Compound & Space group & Case & Functional & Remark & Result & observed \\
\hline
Al$_{5}$C$_{3}$N(0001) (P6$_{3}$/mmc) grown on AlInAs$_{2}$(112) (P-4m2) [zincblende (110)] & - & - & r2SCAN+rVV10 with HSE06 band edges & - & valence band offset (Al$_{5}$C$_{3}$N relative to AlInAs$_{2}$) -0.43 eV; conduction band offset (Al$_{5}$C$_{3}$N relative to AlInAs$_{2}$) 0.48 eV & - \\
Cs$_{3}$SbO$_{4}$ & Pnma, orthorhombic & - & DFT (r2SCAN) & - & K$_{0}$ 28 GPa & - \\
EuLu$_{2}$Te$_{4}$ & P2/m, monoclinic & - & r2SCAN+rVV10 & - & electric field gradient V$_{zz}$ at Eu -4.72 ×10²¹ V/m²; asymmetry parameter of the electric field gradient at Eu 0.38; absolute value of the nuclear quadrupole coupling constant of europium 103 MHz; highest NQR transition frequency for Eu 30.1 MHz & - \\
Ir$_{2}$AlB & Cmcm, orthorhombic & - & PET-OMat-S (machine-learned potential) & without LO-TO splitting & maximum zone-center phonon frequency (no LO-TO splitting) 630 cm-1 & - \\
La$_{2}$Pt$_{3}$AgGe$_{4}$ & P-4m2, tetragonal & - & DFT (r2SCAN) & - & silver 4d occupation number per atom 9.7; occupied Ag 4d band center relative to the Fermi level -5.36 eV; germanium 4s occupation number per atom 1.4; occupied Ge 4s band center relative to the Fermi level -9.03 eV; germanium 4p occupation number per atom 2.8; occupied Ge 4p band center relative to the Fermi level -3.48 eV & - \\
Ra$_{2}$Ni(OH)$_{6}$ & P2$_{1}$/c, monoclinic & - & r2SCAN+U & - & electric field gradient V$_{zz}$ at Ra -11.0 ×10²¹ V/m²; asymmetry parameter of the electric field gradient at Ra 0.69; electric field gradient V$_{zz}$ at Ni -1.99 ×10²¹ V/m²; asymmetry parameter of the electric field gradient at Ni 0.76; absolute value of the nuclear quadrupole coupling constant of nickel 7.78 MHz; highest NQR transition frequency for Ni 4.25 MHz & - \\
Ta$_{4}$BSe$_{5}$ & C2/m, monoclinic & - & DFT (r2SCAN) & - & atomic volume 19.6 Å³/atom & - \\
Pb$_{3}$GeS$_{3}$Se & Pmmm, orthorhombic & lattice fixed to that of SnPb$_{3}$S$_{3}$Se & PET-OMAD-S (machine-learned potential) & - & wavenumber of the lowest-lying optical phonon at the Brillouin zone centre (negative if imaginary) -141.5 cm-1 & - \\
CsY(SeO4)2 & P-3m1 & O vacancy, site 2d at 1/3 2/3 0.09 & r2SCAN with HSE06 band edges & further charges may be stable; The perfect crystal gains by a distortion that a defect or a carrier set off in another calculation, so it is probably unstable at 0 K, and these numbers are for the undistorted form & ZPL energy for electron capture by the +1 charge state 5.11 eV; lattice reorganization energy λ (e⁻ capture, initial q = +1) 1.34 eV; mean phonon energy ħω for electron capture at q = +1 68 meV; classical electron capture barrier for charge state +1 2.64 eV; vertical emission energy for radiative electron capture by the +1 state 3.77 eV; free-to-bound emission linewidth at room temperature (electron capture in charge state +1) 0.76 eV & - \\
βII-lithium manganese orthosilicate & - & at a temperature of 300 K & r2SCAN+U & - & lattice contribution to the thermal conductivity 10 W/(m K); isotopically pure κ$_{ph}$ 10 W/(m K); phonon thermal conductivity κ$_{ph}$ in grains of size 100 nm 6.1 W/(m K); lattice contribution to the thermal diffusivity 3.8 mm²/s; volumetric specific heat at constant volume 2.71 MJ/(m³ K); heat-capacity-weighted anharmonic phonon linewidth as a percentage of frequency 1.3 & - \\
C32H22CuF2N6S4 & C2/m & - & r2SCAN+rVV10 & - & energy above the hull (EAH) 310 meV/atom; E$_{coh}$ per atom 5.13 eV per atom; theoretical density 1.51 g cm⁻³ & - \\
ordered Ga$_{0.5}$Al$_{0.5}$N & P3m1, trigonal & - & DD-RSH-CAM & - & calculated band gap energy E$_{g}$ from DD-RSH-CAM 4.92 eV & - \\
VWFe & P4/nmm & - & DFT (r2SCAN) & - & N_3d(E$_{F}$) of V in states/(eV·V atom) 0.41; N_5d(E$_{F}$) of W in states/(eV·W atom) 0.27; N_3d(E$_{F}$) of Fe in states/(eV·Fe atom) 0.29 & - \\
YSiF$_{7}$ & P2$_{1}$, monoclinic & - & DFT (r2SCAN) & - & ε(0) 6.2 & - \\
Sr$_{2}$SnTeSe$_{5}$ & Cmc2$_{1}$, orthorhombic & - & r2SCAN+rVV10 & - & calculated band gap 0.00 eV & - \\
TiC (titanium monocarbide) & P-6m2, hexagonal & - & DFT (r2SCAN) & - & atomic volume 10.8 Å³/atom & TiC (Fm-3m): volume 10.13 Å³/atom (diffraction) \\